{"formula": "B2LuRu3", "sg": "P6/mmm", "xc": "r²SCAN", "volume per atom [Å^3/atom]": 13, "experimental value": "volume 12.88 Å³/atom (diffraction)"}
{"formula": "Cd2Mg3S4Se2Zn", "sg": "P1", "xc": "r²SCAN", "volume per atom [Å^3/atom]": 24}
{"formula": "nickel trialuminide (NiAl3)", "sg": "C2/m", "case": "+1% uniaxial strain along [100]", "xc": "GGA-PBEsol", "lowest zone-center optical phonon frequency (negative if imaginary) [cm⁻¹]": 89.53}
{"formula": "La3YSc4Sb4", "sg": "I4mm", "case": "+5.4% shear strain between [001] and [100]", "xc": "HSE06", "calculated bandgap [eV]": 0.0}
{"formula": "BCuPt3", "sg": "C2/m", "xc": "r²SCAN", "N(E_F) including spin-orbit coupling [per eV per atom]": 0.34, "cohesive energy including spin-orbit coupling [eV per atom]": 5.32}
{"formula": "SrCa3Ru2O8", "sg": "Iba2", "xc": "r²SCAN", "shortest Ru–O distance [Å]": 1.93, "shortest Ca–O distance [Å]": 2.25, "shortest Sr–O distance [Å]": 2.40}
{"formula": "Cr3VW", "sg": "Cmcm", "xc": "r²SCAN", "remark": "metallic, and in good metals electrons carry most of the heat", "B/G ratio": 1.50, "longitudinal sound velocity [km s⁻¹]": 5.61, "transverse sound velocity [km s⁻¹]": 3.33, "mean sound speed [km s⁻¹]": 3.69, "Debye temp. [K]": 465, "minimum phonon thermal conductivity [W m⁻¹ K⁻¹]": 1.2}
{"formula": "hexagonal GaInO3", "case": "-2.25% uniaxial strain along [11-20]", "xc": "r²SCAN", "lowest zone-center optical phonon frequency (negative if imaginary) [cm⁻¹]": 84.83, "average ε_∞": 4.074, "mean long-wavelength refractive index": 2.018}
{"formula": "BiCLa2Mg", "sg": "P4/mmm", "xc": "r2SCAN+rVV10", "formation enthalpy [eV per atom]": -0.6}
{"formula": "Ga2LiMg3Pt2", "sg": "P3m1", "xc": "r²SCAN", "volume per atom [Å^3/atom]": 17}
{"formula": "wolframite-type gallium tantalate", "case": "valence-band holes", "xc": "r2SCAN + spin-orbit coupling", "S (900 K, doping 1e+18 cm⁻³) [uV/K]": 883, "S (900 K, doping 1e+19 cm⁻³) [uV/K]": 685, "S (900 K, doping 1e+20 cm⁻³) [uV/K]": 487, "S (900 K, doping 1e+21 cm⁻³) [uV/K]": 289}
{"formula": "PtRuSn2Ta2", "sg": "I-42d", "case": "nitrogen at the tin position, in the growth that favours it most", "xc": "r2SCAN with HSE06 band edges", "midgap formation energy [eV]": 5.77}
{"formula": "Rh4Sc3Zn", "sg": "R-3m", "xc": "r²SCAN", "elastic tensor component C11 [GPa]": 245, "elastic tensor component C12 [GPa]": 116, "elastic tensor component C13 [GPa]": 112, "elastic tensor component C33 [GPa]": 246, "elastic tensor component C44 [GPa]": 65.1, "elastic tensor component C14 [GPa]": 0.1}
{"formula": "Hf2Ta3Ge4", "sg": "P21/c", "xc": "r²SCAN", "nearest-neighbour spacing d(Ge–Ge) [Å]": 2.57, "shortest Ta–Ge distance [Å]": 2.57, "shortest Hf–Ge distance [Å]": 2.75}
{"formula": "Ag2CdSiTe4", "sg": "I-42m", "case": "Ag vacancy", "xc": "r2SCAN+rVV10 with HSE06 band edges", "(0/−) defect level above the top of the valence band [eV]": 0.04, "(0/−) defect level below the bottom of the conduction band [eV]": 1.07}
{"formula": "tetragonal SrO2(001) covered by tetragonal CaO2(001)", "xc": "r2SCAN+rVV10 with HSE06 band edges", "valence band offset E_v(CaO2) − E_v(SrO2) [eV]": -0.29}